Simulation summary

* GeSi2C2Sn (space group No. 156), sheared by +5.4% between the [1-100] and [11-20] axes: DFT (PBEsol) (remark: doubtful: the k-mesh, or the interpolation on it, may be too coarse) λep 0.349
* CuTe2 (space group No. 58): DFT (PBEsol) λep 0.629, mean free path of electrons at 300 K 4.663 nm [expt.: CuTe2 (Pa-3): electron–phonon coupling constant 0.5 (by McMillan's formula, from Tc and the Debye temperature)]